AgAlO2 [Pna21] was studied in DFT-HSE06, where its calculated least direct gap equals 2.64 eV and its calculated band gap with spin-orbit coupling equals 2.34 eV. Experiment gives it a band gap of 2.95 eV (powder).
Within r2SCAN+rVV10, tetragonal Sr2Pt4SnBi3 [P-4m2] is found to have a states at the Fermi level of 0.55 per eV per atom.
Within GFN1-xTB (tight binding), tetragonal ordered In0.5Al0.5P [I-42d] (+3% isotropic strain within the (001) plane) is found to have a volume of 24.4 Å³ per atom.
Within DFT-PBEsol, trigonal Mg6Pt2Ag (10-10) [P-3m1] (11.9 Å slab) is found to have a surface energy of 1.15 J/m².
trigonal Fr2Al2Sb2O7 [P-3m1] was studied in DFT-r2SCAN, where its energy above hull equals 0.0 meV/atom, its density equals 5.34 g/cm³ and its formation energy with spin-orbit coupling equals -2.285 eV/atom.
cubic BaCaAuSb [F-43m] was studied in TM, where its volume equals 29.9 Å³ per atom.
Within HSE06+BSE, triclinic C4H5Cl3O3 [P-1] (P = 6 GPa) is found to have a binding energy of the lowest direct exciton of 2.707 eV, an energy of the lowest bright exciton of 5.020 eV and a refractive index at 589 nm with excitons of 1.857.
monoclinic TaVO3F4 [Pm] was studied in DFT-r2SCAN, where its volume equals 14.3 Å³ per atom.